Calculated properties

Formula & Symmetry & Case & measured & Method & Remark & Result \\
\hline
LaScNi$_4$Ga$_2$ & P$\bar{6}$m2 & - & - & DFT-r2SCAN & - & abs(C$_Q$) for Sc 10.8 MHz; highest Sc NQR frequency 2.32 MHz; EFG tensor eigenvalue V$_{zz}$ for Ga 11.6 ×10²¹ V/m²; Ga quadrupolar asymmetry parameter η$_Q$ 0.00; abs(C$_Q$) for Ga 47.8 MHz; highest Ga NQR frequency 23.9 MHz \\
LaAcCrN4 & P21/m & - & - & DFT-HSE06 & - & calculated VBM–CBM gap 2.8 eV \\
Tl$_2$Cu(SeO$_4$)$_2$·6H$_2$O & P2$_1$/c & - & - & DFT-HSE06 & - & largest sphere-integrated Cu moment magnitude 0.81 μ_B \\
bcc Li(100) grown on orthorhombic YSi(111) & - & - & - & r²SCAN+rVV10 & - & work per unit area to separate the interface into two free surfaces 1.35 J/m²; minimum distance across the interface d$_{min}$ 2.52 Å; CPD -0.582 eV \\
Tl$_3$TmBi$_2$Se$_6$ & C2/m & - & - & r²SCAN+rVV10 & - & Bi 6p orbital occupancy per atom 2.3; Se 4p orbital occupancy per atom 4.6; DOS-weighted average of E − E$_{VBM}$ over occupied Se 4p states -2.43 eV \\
SrHOBr & P6$_3$mc & - & - & DFT-r2SCAN & - & m$_h$* (harmonic average over directions) 1.376 m_e; Hill shear modulus 16.03 GPa; Young's modulus (Voigt–Reuss–Hill average) 42.05 GPa; C$_{11}$ 65.92 GPa; C$_{12}$ 30.46 GPa \\
YNbO4 & P2/c & - & - & r²SCAN+D3(BJ) & - & lowest zone-centre optic mode frequency (negative when imaginary) 141.8 cm⁻¹; average high-frequency dielectric constant 4.562; directionally averaged long-wavelength refractive index 2.136 \\
film of olivine-type Ca$_2$GeO$_4$(100) on tetragonal Bi$_2$O$_2$Se(112) & - & - & - & r²SCAN+rVV10 with HSE06 band edges & - & valence band offset (Ca$_2$GeO$_4$ relative to Bi$_2$O$_2$Se) -2.02 eV \\
PtNi$_3$ & I4/mmm & - & - & r²SCAN+rVV10 & - & DOS near E$_F$ (about ±0.2 eV) 1.179 states/eV per atom; spin polarization near the Fermi level -77.58 %; largest local magnetic moment (spin contribution) 0.858 μ_B \\
film of cubic CdF$_2$(110) on rhombohedral Y$_6$WO$_{12}$(10$\bar{1}$1), fit 2 & - & - & - & r²SCAN+rVV10 with HSE06 band edges & - & valence band offset (CdF$_2$ relative to Y$_6$WO$_{12}$) -3.06 eV; conduction band offset (CdF$_2$ relative to Y$_6$WO$_{12}$) -2.26 eV \\
Ni$_2$Hf$_2$Ti$_3$O$_{12}$ & Pc & - & - & a test of r²SCAN+U's magnetic order (no splitting calculated) & not an altermagnet & average altermagnetic spin splitting (HSE06) 0.000 eV \\
ZrRuRhPt & Pmmm & - & - & DFT-r2SCAN & - & interband part of Im ε(ω) at a photon energy of 3 eV 26; interband part of Im ε(ω) at a photon energy of 5 eV 12 \\
BaTiRuO$_6$ & P312 & (0001) surface plane, a half-occupied layer of Ba termination above 3 O & - & DFT-r2SCAN & - & local magnetic moment of the topmost Ru atoms 0.97 μ_B \\
Cu4ScTe4 & I-42m & - & - & DFT-r2SCAN & - & R(450 nm) 37 %; R(550 nm) 34 %; R(633 nm) 28 %; R(650 nm) 27 % \\
bixbyite In$_2$O$_3$ & - & (Hf$_\text{In}$ + Si$_\text{In}$) complex & - & DFT-r2SCAN & - & association energy for (Hf$_\text{In}$-Si$_\text{In}$) (q = +2) from Hf$_\text{In}$ (q = +1) + Si$_\text{In}$ (q = +1) (energy released on pairing) -0.15 eV \\
HgCdTe$_2$ & Pmn2$_1$ & In$_\text{Cd}$ center & - & DFT-HSE06 & - & (+/0) donor level above the valence band 0.72 eV; (+/0) donor level below the conduction band 0.00 eV \\
CrRh$_4$Zn$_3$ & P4/mmm & - & - & DFT-r2SCAN & - & Cr 3d projected DOS at the Fermi level (states/eV per Cr atom) 0.48; Rh 4d projected DOS at the Fermi level (states/eV per Rh atom) 0.46; Zn 3d projected DOS at the Fermi level (states/eV per Zn atom) 0.015 \\
MgPd$_4$Pt$_2$ & C2/m & - & - & DFT-r2SCAN & - & Pd 4d projected DOS at the Fermi level (states/eV per Pd atom) 1.08; Pt 5d projected DOS at the Fermi level (states/eV per Pt atom) 1.29 \\
Sr$_2$CaTe$_3$ & P$\bar{3}$m1 & - & - & DFT-HSE06 & - & calculated minimum vertical band gap 3.337 eV; m$_h$* (harmonic average over directions) 0.346 m_e \\
orthorhombic TiSnGe₂O₈ & No. 44 & using the HfSnGe₂O₈ cell parameters & - & HSEsol & - & calculated VBM–CBM gap 3.0 eV \\
BeCd$_5$Te$_6$ & P3m1 & cell parameters taken from BeZn$_5$Te$_6$ & - & DFT-r2SCAN & - & calculated VBM–CBM gap 1.8 eV \\
GdYBr$_3$ & C2/m & - & - & r²SCAN+rVV10 & - & formation energy per atom -1.7 eV atom⁻¹ \\
AgCd2GaTe4 & I-42m & at 300 K & - & r²SCAN+rVV10 & - & median mean free path (MFP) of heat-conducting phonons 86 nm; median speed of heat-carrying phonons 1.5 km/s; τ$_{median}$ of heat-conducting phonons 43 ps \\
Y$_2$Ni$_4$Ga$_3$ & Cmce & - & - & DFT-r2SCAN & - & 400–700 nm absorption cross section per volume of a sphere in water in the small-particle limit 19 μm²/μm³; 700–1350 nm absorption cross section per volume of a sphere in water in the small-particle limit 5.3 μm²/μm³ \\
LiMnVF$_6$ & P321 & T = 300 K & - & r²SCAN+U & - & wavenumber below which modes carry 50% of the heat in a polycrystal with 100 nm grains 69 cm⁻¹; wavenumber below which modes carry 90% of the heat in a polycrystal with 100 nm grains 186 cm⁻¹ \\
Ca$_2$BeN$_2$ & P2$_1$/c & - & - & DFT-r2SCAN & - & r2SCAN electronic dielectric constant 5.19 \\
GdMoO$_4$ & I4$_1$/amd & (110) surface plane, a half-occupied layer of O termination above a half-occupied layer of GdMo, a half-occupied layer of O and 2 O & - & r²SCAN+U & - & vertical relaxation of surface oxygen (negative towards the centre of the slab) 0.06 Å \\
SrMgSn$_3$ & I$\bar{4}$m2 & 119Sn Mössbauer spectroscopy & - & DFT-r2SCAN & - & mean IS (vs. CaSnO$_3$ or SnO$_2$) 2.37 mm/s \\
Zr$_4$CO & Pnc2 & - & - & DFT-r2SCAN & - & intrinsic resistivity at 300 K 150 micro-ohm cm \\
α′-NaV$_2$O$_5$ & - & u: 10.5, double counting: following, bands: pbesol, kelvin: 600 & NaV2O5 (Pmmn): optical gap = 0.9 eV (single crystal, 300 K, ellipsometry) & PBEsol+DMFT at 600 K with U = 10.5 eV, paramagnetic & - & DMFT bandgap E$_g$ in the PM phase 0.0 eV; m*/m$_{band}$ (DMFT) 2.00; DMFT Sommerfeld coefficient C$_{el}$/T per formula unit 10.3 mJ/(mol K²); largest persistent on-site moment along one axis in the paramagnetic DMFT solution 0.40 μ_B; maximum instantaneous local moment along a single axis (DMFT) 1.51 μ_B \\
HfGeTe4 & Cmc21 & electrons & - & r²SCAN + spin-orbit coupling & The undoped crystal's own electrons and holes change the coefficient by 10 μV/K or more up to 10¹⁸ per cm³ at 600 K and up to 10¹⁹ at 900 K, and the second set's often at heavier doping and lower temperature too. Those values hang on the gap, and on giving electrons and holes the same relaxation time. r2SCAN usually makes a gap too narrow. HSE06 gives these bands a gap of 0.64 eV & Seebeck coefficient (1e+18 cm⁻³ doping, 600 K) -262 μV K⁻¹; Seebeck coefficient (1e+19 cm⁻³ doping, 600 K) -382 μV K⁻¹; Seebeck coefficient (1e+20 cm⁻³ doping, 600 K) -208 μV K⁻¹; Seebeck coefficient (1e+21 cm⁻³ doping, 600 K) -69 μV K⁻¹ \\
C9H14F6N3P & P-1 & - & - & r²SCAN+rVV10 & - & ⟨q$_{Bader}$⟩(C) 0.41 e; ⟨q$_{Bader}$⟩(H) 0.09 e; ⟨q$_{Bader}$⟩(P) 3.99 e; ⟨q$_{Bader}$⟩(N) -1.33 e; ⟨q$_{Bader}$⟩(F) -0.83 e \\